Task: estimate the r²SCAN+U result for monoclinic potassium gadolinium tungstate.
Answer: volume 13.4 Å³/atom

Q: What does PBEsol give for Co<sub>2</sub>CaBa<sub>3</sub>O<sub>8</sub> (P-3m1, #164) (remark: not the ground state)?
A: The volume is 15.8 Å³/atom.

Q: What does r²SCAN+U give for CrCdKF<sub>6</sub> (P-31c, #163)?
A: The volume is 16.4 Å³/atom.

Q: What does r²SCAN give for La2Pd3 (Immm)?
A: The volume is 22.5 Å³/atom.

Experimentally, YNaTe4O10 (P42/nbc) has a volume of 16.82 Å³/atom (298 K, diffraction).
Task: estimate the r²SCANh result for YNaTe<sub>4</sub>O<sub>10</sub> (P4<sub>2</sub>/nbc, #133).
Answer: volume 16.8 Å³/atom

Q: What does r²SCAN+rVV10 give for BaSrAs (P3m1)?
A: The volume is 48.5 Å³/atom.

Task: estimate the HSE06 result for CaPtSn (P4/nmm).
Answer: volume 24.5 Å³/atom

Q: What does r²SCAN give for HgCu<sub>2</sub>GeSTe<sub>2</sub>Se (Cm, #8)?
A: The volume is 25.0 Å³/atom.

Task: estimate the MACE-MPA-0 (machine-learned potential) result for NbMo<sub>2</sub>WC<sub>4</sub> (Imm2, #44).
Answer: volume 10.6 Å³/atom

Q: What does GAM give for HgMg<sub>3</sub>S<sub>4</sub> (P-43m, #215) (at 4 GPa)?
A: The volume is 22.5 Å³/atom.

Task: estimate the LAK result for Al<sub>3</sub>ScN<sub>4</sub> (Amm2, #38).
Answer: volume 11.6 Å³/atom

Q: What does r²SCAN+U give for GaCrNbO6 (P42nm)?
A: The volume is 10.4 Å³/atom.